Calculated properties

r2SCAN meta-GGA predicts that Cu3Au3Ga2 [Fmmm] has a formation energy from the elements of -0.06 eV per atom.
TM gives ditungsten nitride [P6_3/mmc, no. 194] a formation energy from the elements of -0.24 eV per atom. Measurements on W2N (Fm-3m) find a formation enthalpy of -17 kcal/mol (298 K).
HSE06 hybrid DFT predicts that BiSc3Se4Te2 [Cm, no. 8] (remark: doubtful: it includes the strain energy of another functional's geometry) has a formation energy from the elements of -1.41 eV per atom.
r2SCAN meta-GGA predicts that Fe3CoB3 [I41/amd] has a formation energy from the elements of -0.23 eV per atom.
r²SCAN+rVV10 predicts that GaSe2Zn [P4/nmm, no. 129] has a formation energy from the elements of -0.48 eV per atom.
r²SCAN+U+rVV10 predicts that AgMn2I6 [P-31m] has a formation energy from the elements of -0.56 eV per atom.
r2SCAN meta-GGA gives Sr3TeO4Br2 [Amm2] a formation energy from the elements of -2.45 eV per atom.
DFT (PBEsol) predicts that Y8Te3 [R-3m] has a formation energy from the elements of -0.62 eV per atom.
PBE0 predicts that rock-salt barium monoxide has a formation energy from the elements of -2.59 eV per atom. Measurements on it find a formation enthalpy of -548 kJ/mol (quoted experimental value).
DFT-LDA predicts that Al4As3In2Sb3 [P3m1, no. 156] has a formation energy from the elements of -0.18 eV per atom.
r2SCAN meta-GGA gives Mg2O7Ru2 [Fd-3m, no. 227] a formation energy from the elements of -1.64 eV per atom.
r²SCAN+U predicts that a random mixed crystal of Ba3Mn1.5V0.5O8 [R-3m, no. 166] has a formation energy from the elements of -2.61 eV per atom.
r2SCAN meta-GGA gives Al4Au3Si2Th2 [Cmmm, no. 65] a formation energy from the elements of -0.73 eV per atom.
r2SCAN meta-GGA predicts that GaNb2Rh9 [P4/mmm, no. 123] has a formation energy from the elements of -0.50 eV per atom.
r2SCAN meta-GGA predicts that Fe2S4V [Cm, no. 8] has a formation energy from the elements of -0.76 eV per atom.
BEEF-vdW gives NaYbS2 [R-3m] a formation energy from the elements of -1.59 eV per atom.
r2SCAN meta-GGA gives GeLaSr [Pnma, no. 62] a formation energy from the elements of -0.64 eV per atom.
r2SCAN meta-GGA predicts that Ga2Mg2SrZn2 [R-3m, no. 166] has a formation energy from the elements of -0.33 eV per atom.
r2SCAN meta-GGA gives AuBaGaGe2 [I-4m2, no. 119] a formation energy from the elements of -0.48 eV per atom.
r2SCAN meta-GGA predicts that a random mixed crystal of YMgZn0.238Al0.762 [P-62m, no. 189] has a formation energy from the elements of -0.35 eV per atom.
r2SCAN meta-GGA predicts that Nb2Si4Ti3 [P2_1/c, no. 14] has a formation energy from the elements of -0.82 eV per atom.
r2SCAN meta-GGA predicts that Nb2MoGe2 [P4/mbm] has a formation energy from the elements of -0.34 eV per atom.
r2SCAN meta-GGA predicts that BaO2Sn [P2_1/c, no. 14] has a formation energy from the elements of -2.20 eV per atom.
r²SCAN+rVV10 gives Ag5S4Ti [P-1, no. 2] a formation energy from the elements of -0.47 eV per atom.